Calculated properties

* KCrSe2O8 (space group C2/m, #12): r2SCAN electrons per atom (filled shells, K 3p) 6.0, band centre from the valence band top (filled shells, K 3p) -11.58 eV, electrons per atom (filled shells, Cr 3d) 4.0, band centre from the valence band top (filled shells, Cr 3d) -2.03 eV, electrons per atom (filled shells, Se 4p) 1.4, band centre from the valence band top (filled shells, Se 4p) -6.53 eV
* MnSnO5P (space group P-1, #2): r2SCAN+U field gradient Vzz (Mn) 2.65 ×10²¹ V/m², field gradient's asymmetry (Mn) 0.90, quadrupole coupling size (Mn) 21.1 MHz, highest NQR line (Mn) 5.67 MHz, field gradient Vzz (Sn) -18.5 ×10²¹ V/m², field gradient's asymmetry (Sn) 0.70
* Fe3Mn2 (space group Fmmm, #69), at 12 GPa: HSE06 (remark: doubtful: the cell isn't fully relaxed) density of states within about 0.2 eV of the Fermi level 0.498 states/eV per atom, spin polarisation near the Fermi level -61.28 %, largest spin moment on one atom 3.540 μB
* In3Co (space group P42/mnm, #136), at 600 K: r2SCAN (remark: metallic, and in good metals electrons carry most of the heat; by r2SCAN, their part is 17 W/(m K) at 300 K; the lattice part leaves out scattering by electrons, so may be too high) lattice thermal conductivity 0.93 W/(m K), isotopically pure lattice thermal conductivity 0.93 W/(m K), lattice thermal conductivity in 100 nm grains 0.81 W/(m K), lattice thermal diffusivity 0.47 mm²/s, isochoric heat capacity 2.00 MJ/(m³ K), heat capacity weighted anharmonic linewidth percent of frequency 5.7
* GaInCo2Ir2Hf2 (space group P-4m2, #115): PET-OMat-S (machine-learned potential) bulk modulus 175 GPa
* orthorhombic TiY2O5, interstitial O (O_i): r2SCAN with HSE06 band edges (remark: further charges may be stable) transition level below conduction band (+1/0) 5.00 eV, transition level above valence band (0/-2) 2.46 eV, transition level below conduction band (0/-2) 2.73 eV
* barylite-1O (Be2BaSi2O7): r2SCAN highest phonon frequency 1101 cm-1, highest longitudinal phonon frequency at gamma 1097 cm-1, mean phonon frequency 526 cm-1, Debye temperature of the mean phonon frequency 1009 K, widest phonon gap 22 cm-1, zero point energy 97.8 meV/atom
* MnRaO3 (space group P63/mmc, #194): HSE06 calculated band gap 4.00 eV
* Ga2RhNb (space group P4/mmm, #123): r2SCAN mean Bader charge (Nb) 0.61 e, mean Bader charge (Rh) -0.77 e, mean Bader charge (Ga) 0.08 e
* Ga5N2P2As (space group Imm2, #44): EV93 (remark: doubtful) mean electronic relative permittivity 9.741, long-wavelength refractive index (mean over directions) 3.121
* chalcopyrite silver aluminium diselenide, +1% biaxial strain in the (001) plane: PBEsol energy relative to the unstrained cell 0.799 meV/atom, mean in-plane stress, positive in tension 0.537 GPa
* TaAlPbSrO6 (space group F-43m, #216): HSE06 volume 11.9 Å³ per atom
* O0.5714Al0.2857Mg0.1429 glass, substitutional C on the O site (C_O), mean over sites, Fermi level at the valence band's top, against graphite and O2 molecules: r2SCAN (remark: the same calculation in HSE06 failed its lab check; a learned potential made the glass) formation energy (charge +2) 5.30 eV, formation energy (charge +1) 6.93 eV, formation energy (charge 0) 9.02 eV, formation energy (charge -1) 11.28 eV, formation energy (charge -2) 14.49 eV
* Si0.8Sr0.12Ca0.08O1.8 glass: r2SCAN+rVV10 (remark: a learned potential made the glass; this method failed its lab check; its conductivities tend to be low) Allen-Feldman thermal conductivity at 300 K 0.783 W/(m K), thermal diffusivity at 300 K 0.436 mm²/s
* Al7Pd2Zr3 (space group R-3m, #166): r2SCAN mean interband ε2 from 800 to 2500 nm 30
* MgBiF6 (space group P-31c, #163): r2SCAN gap slope with pressure -7.2 meV/GPa, calculated gap slope with log volume 0.23 eV, calculated least direct gap slope with log volume 0.03 eV, log moment slope with log volume 0.18, hydrostatic bulk modulus 32.1 GPa
* AlRh4La2Si3 (space group P-4m2, #115): r2SCAN absorption of a small sphere in water (400 to 700 nm) 19 μm²/μm³, absorption of a small sphere in water (700 to 1350 nm) 6.1 μm²/μm³
* PaTlRbCl6 (space group P-31c, #163): r2SCAN+rVV10 energy of formation -2.06 eV per atom
* zirconium(IV) silicate (ZrSiO4) (space group I-4m2, #119): r2SCAN energy of formation -3.25 eV per atom [measured: ZrSiO4 (I41/amd): formation enthalpy -2024 kJ/mol (298 K, NIST-JANAF thermochemical tables)]
* InCu3La2 (space group Fmmm, #69): r2SCAN unscreened plasma energy of free electrons 3.26 eV, least unscreened plasma energy over polarisations 2.50 eV, lowest plasmon 11.61 eV, plasmonic quality −ε1/ε2 at 633 nm 0.93, sunlight absorbed by an opaque piece 35 %, daylight through a 10 nm film 43 %
* rhombohedral tetraboron carbide (space group R-3m, #166): GW (G0W0 from r2SCAN) calculated band gap 2.64 eV [measured: band gap 2.09 eV (boron carbide, exact stoichiometry not stated; later revised value)]
* As5Se85Te10 glass: r2SCAN with HSE06's shift (remark: a learned potential made the glass) refractive index at 1550 nm 2.864
* Ta2CuAu (space group Pmm2): r2SCAN states at the Fermi level per eV per atom of its element (Ta 5d) 0.68, states at the Fermi level per eV per atom of its element (Cu 3d) 0.096, states at the Fermi level per eV per atom of its element (Au 5d) 0.089
* AlGaPAs (space group Pmm2, #25): MS2 volume 21.7 Å³ per atom
* cadmium monosulfide (CdS) (space group P42/mnm, #136): LDA volume 24.9 Å³ per atom [measured: CdS (F-43m): volume 24.81 Å³/atom (diffraction)]
* La3YTe6 (space group R-3): r2SCAN+rVV10 electrons per atom (filled shells, Te 5p) 4.6, band centre from the valence band top (filled shells, Te 5p) -1.81 eV
* IrZr3Sc3Te2 (space group P-62m, #189): r2SCAN elastic constant (C11) 162 GPa, elastic constant (C12) 86.7 GPa, elastic constant (C13) 58.6 GPa, elastic constant (C33) 151 GPa, elastic constant (C44) 64.1 GPa
* C7H8AuBrN2 (space group P-1, #2): r2SCAN+rVV10 mean Bader charge (N) -1.33 e, mean Bader charge (Au) 0.15 e, mean Bader charge (C) 0.30 e, mean Bader charge (Br) -0.50 e
* CuDySi (space group P63/mmc, #194): r2SCAN field gradient Vzz (Cu) 7.48 ×10²¹ V/m², field gradient's asymmetry (Cu) 0.00, quadrupole coupling size (Cu) 39.8 MHz, highest NQR line (Cu) 19.9 MHz, field gradient Vzz (Si) 0.31 ×10²¹ V/m², field gradient's asymmetry (Si) 0.00
* Zn6S3Se2Te (space group P-4m2, #115): r2SCAN energy of formation -0.84 eV per atom
* lead nickel tungstate (Pb2NiWO6) (space group Fm-3m, #225): r2SCAN+U density 9.94 g/cm³
* L21 InCrCo2: r2SCAN interband ε2 (3 eV) 21, interband ε2 (5 eV) 6.5